## FER-type zeolite silicon dioxide in Immm, orthorhombic
DFT-r2SCAN results
electron mass parallel to the b-axis: 0.60 m0
electron effective mass along a: 0.60 m0
electron effective mass along c: 0.79 m0
observed: SiO2 (amorphous): electron mass = 0.5 m_e (film, tunnelling effective mass, thermally grown thin oxide, Fowler-Nordheim tunnelling)

## SrO2 in Pnma, N on O's site, site 4c at 0.37 0.25 0.57
DFT-HSE06 results
(1+/0) CTL above the VBM: 0.65 eV
(1+/0) CTL below the CBM: 3.60 eV
(0/1-) CTL above the VBM: 3.31 eV
(0/1-) CTL below the CBM: 0.95 eV

## tetragonal Ga$_{2}$Pd$_{5}$MgCa$_{2}$ in P4/mbm, tetragonal
DFT-r2SCAN results
volume-normalised absorption cross-section of a small spherical particle in water over 400–700 nm: 28 μm²/μm³
volume-normalised absorption cross-section of a small spherical particle in water over 700–1350 nm: 4.6 μm²/μm³

## monoclinic PuRbCl$_{5}$ in C2/c, monoclinic
r²SCAN+rVV10 results
convex hull distance ΔE$_{hull}$: 56 meV atom⁻¹
cohesive energy of the solid: 3.77 eV atom⁻¹
ρ$_{calc}$: 3.97 g/cm³
E$_{form}$ (SOC): -2.204 eV atom⁻¹

## tetragonal NiPd$_{2}$Ta in P4/mmm, tetragonal
HSE12s results
lowest ω$_{opt}$(Γ) (< 0 if imaginary): 103.6 cm⁻¹

## monoclinic ZnMg$_{2}$K$_{2}$O$_{4}$ in C2/c, monoclinic, (100)-oriented surface
DFT-r2SCAN results
E$_{surf}$: 0.85 J m⁻²

## orthorhombic SnCdAg$_{2}$Se$_{2}$Te$_{2}$ in Fmm2, orthorhombic
OFR2 results
remark: doubtful: it includes the strain energy of another functional's geometry
heat of formation: -0.27 eV atom⁻¹

## tetragonal Hg$_{6}$SeTe$_{5}$ in P$\bar{4}$m2, tetragonal
B3PW91 results
calculated band gap: 0.51 eV

## triclinic C$_{6}$H$_{10}$N$_{4}$O$_{4}$ in P$\bar{1}$, triclinic
r²SCAN + SOC results
spin splitting ΔE$_{VB}$: 0.00 meV
spin-splitting coefficient α$_{VB}$: 0.00 eV Å
energy separation of the spin-split conduction bands: 0.00 meV
conduction band spin splitting parameter α$_{c}$: 0.00 eV Å

## monoclinic EuCs$_{2}$F$_{5}$ in C2/m, monoclinic
DFT-r2SCAN results
total magnetic moment per atom: 0.75 μB/atom

## monoclinic Ni$_{5}$Pr$_{2}$B$_{4}$ in C2/m, monoclinic
DFT-r2SCAN results
worst-axis resistivity scaling figure of merit ρ$_{0}$ × λ: 30.6 ×10⁻¹⁶ Ω m²

## cubic Ni$_{3}$Mo$_{3}$C in Fd$\bar{3}$m, cubic
DFT-r2SCAN results
remark: the magnetic order is undecided
largest atom-resolved magnetic moment: 0.20 μ_B
net magnetization: 0.10 T
absolute value of the spin polarization at E$_{F}$: 14 %
energetic preference for ferromagnetism over the lowest-lying alternative ordering: 1 meV per magnetic atom

## Zr4O5N2 in P1
DFT-r2SCAN results
zirconium 4d occupation number per atom: 1.8
barycentre of the filled part of the Zr 4d band referenced to the valence band edge E$_{v}$: -3.84 eV
oxygen 2p occupation number per atom: 4.9
barycentre of the filled part of the O 2p band referenced to the valence band edge E$_{v}$: -3.73 eV
nitrogen 2p occupation number per atom: 4.2
barycentre of the filled part of the N 2p band referenced to the valence band edge E$_{v}$: -1.85 eV

## triclinic Ni$_{2}$CoV$_{3}$P$_{6}$O$_{24}$ in P1, triclinic
r²SCAN+U results
volume: 11.7 Å^3/atom

## tetragonal Ni$_{2}$B (dinickel boride) in I4/mcm, tetragonal, -2.4% strain applied along the [001] axis
DFT-HSE06 results
remark: without LO-TO splitting
highest phonon wavenumber at q = 0 (without LO–TO splitting): 461 cm⁻¹

## rhombohedral Cr$_{2}$Ba$_{3}$S$_{6}$ in R$\bar{3}$c, rhombohedral, T = 300 K
DFT-r2SCAN results
lattice thermal conductivity: 2.2 W m-1 K-1
κ$_{lat}$ without phonon-isotope scattering: 2.2 W m-1 K-1
phonon thermal conductivity for a grain size of 100 nm: 1.6 W m-1 K-1
lattice thermal diffusivity: 1.3 mm²/s
isochoric heat capacity per unit volume: 1.61 MJ/(m³ K)
C$_{v}$-weighted anharmonic phonon linewidth as % of frequency: 2.2

## Bi12SiO20 in I23
HSEsol results
C$_{33}$: 139 GPa
C$_{44}$: 24.7 GPa
C$_{66}$: 24.7 GPa
observed: C44 = 24.7 GPa (cubic, single crystal, 298 K)

## LiHfAl6 in P4/mmm
DFT-r2SCAN results
average QTAIM atomic volume of Li: 3.3 Å^3
average QTAIM atomic volume of Hf: 17.1 Å^3
average QTAIM atomic volume of Al: 18.4 Å^3

## rock-salt PbSe in Fm-3m
r²SCAN+rVV10 results
vibrational free energy at 50 K: 13 meV atom⁻¹
vibrational free energy at 100 K: 3 meV atom⁻¹
vibrational free energy at 200 K: -32 meV atom⁻¹
vibrational free energy at 298 K: -79 meV atom⁻¹
vibrational free energy at 600 K: -268 meV atom⁻¹
vibrational free energy at 1000 K: -579 meV atom⁻¹

## beta-Ga2O3 in C2/m, Si on Ga's site next to Zn on Ga's site
DFT-r2SCAN results
(1+/0) CTL above the VBM: 0.08 eV

## YGaSi in I41md
DFT-r2SCAN results
heat of formation: -0.73 eV atom⁻¹

## rhombohedral Pt$_{3}$B$_{2}$ in R$\bar{3}$c, rhombohedral
vdW-DF-C09 results
near-Fermi-level density of states (DOS, window half-width ≈ 0.2 eV): 0.142 states/eV per atom

## monoclinic GaBa$_{2}$Se$_{4}$ in P2$_{1}$/m, monoclinic
r²SCAN+rVV10 results
calculated band gap: 0.00 eV
observed: GaBa2Se4 (P21/c): band gap = 1.63 eV (UV/vis/NIR diffuse reflectance)

## Sc2IrIn in P4/mmm
DFT-r2SCAN results
color coordinate L*: 76
a* coordinate in CIELAB color space: 2
colour coordinate b*: 4
chroma in the CIE L*a*b* colour space: 4

## cubic NaCl (100) contacted by fcc Ni (100)
r²SCAN+rVV10 with HSE06 band edges results
remark: this method failed a lab check: a barrier's change between two metals on one substrate
φ$_{Bn}$: 2.07 eV
φ$_{Bp}$: 4.62 eV

## triclinic BaO$_{2}$F$_{3}$ in P$\bar{1}$, triclinic
r²SCAN+rVV10 shifted to the HSE06 gap results
calculated onset energy in excess of the band gap E$_{g}$: 0.01 eV
absorption threshold for vertical transitions at α = 10 μm⁻¹: 2.93 eV
direct-transition absorption coefficient α(589 nm): 0.00 per μm
ideal PCE at 0.5 μm absorber thickness (direct transitions only): 8.9 %

## hexagonal ZnAgZr in P$\bar{6}$2m, hexagonal, [0001]–[1$\bar{1}$00] shear strain: +3.6%
DFT-HSE06 results
near-Fermi-level density of states (DOS, window half-width ≈ 0.2 eV): 0.605 states/eV per atom
strain energy: 3.965 meV atom⁻¹
τ$_{shear}$: 1.867 GPa

## tetragonal LiO (lithium peroxide) in P4$_{2}$/mnm, tetragonal, +1.6% strain applied along the [100] axis
DFT-PBEsol results
strain energy: -0.019 meV atom⁻¹
uniaxial normal stress (compression negative): -0.050 GPa

## monoclinic PuScRb$_{2}$S$_{4}$ in P2/m, monoclinic
r²SCAN+rVV10 results
main component V$_{zz}$ of the EFG tensor at Sc: 1.01 ×10²¹ V/m²
electric field gradient asymmetry η at the scandium nucleus: 0.55
modulus of the scandium nuclear quadrupole coupling e²Qq/h: 5.39 MHz
highest nuclear quadrupole resonance frequency of scandium: 1.12 MHz

## rhombohedral ZnCd$_{3}$S$_{2}$Te$_{2}$ in R3m, rhombohedral
DFT-PBEsol results
C$_{44}$: 14.18 GPa
ν (Hill average): 0.349
polycrystalline longitudinal sound velocity: 3.712 km/s
aggregate shear-wave velocity V$_{S}$: 1.787 km/s
Debye temperature from elastic wave velocities: 197.8 K

## VAl2 in I41/amd
DFT-r2SCAN results
color coordinate L*: 74
a* coordinate in CIELAB color space: 1
colour coordinate b*: 5
chroma in the CIE L*a*b* colour space: 5

## triclinic ScSeS in P$\bar{1}$, triclinic
DFT-r2SCAN results
stiffness matrix element C$_{44}$: 26.1 GPa
stiffness matrix element C$_{55}$: 31.0 GPa
stiffness matrix element C$_{66}$: 37.0 GPa
stiffness matrix element C$_{14}$: -6.8 GPa
stiffness matrix element C$_{15}$: 6.1 GPa
stiffness matrix element C$_{16}$: -1.9 GPa